First-principles data

- HfNiGe in F-43m, fixed HfNiSn cell: DFT (PBEsol) mean distance to the nearest neighbour 2.613 Å, mean distance from the Ge site to its 4 nearest neighbours 2.613 Å
- rock-salt PbSe in Fm-3m: DFT (r2SCAN) mean electron mass 0.15 electron masses [experiment: electron mass 0.07 m_e (300 K)]
- face-centered cubic Ir, under an applied pressure of 5 GPa: PET-MAD-S 1.6 (machine-learned potential) volume 14 Å³ per atom [experiment: Ir (Fm-3m) at ambient pressure: volume 14.15 Å³/atom (diffraction)]
- rock-salt HfN, -3.6% (110) biaxial strain: DFT (PBE) calculated band gap 0.0 eV [experiment: unstrained HfN (Fm-3m): band gap 0 eV (a metal, no gap)]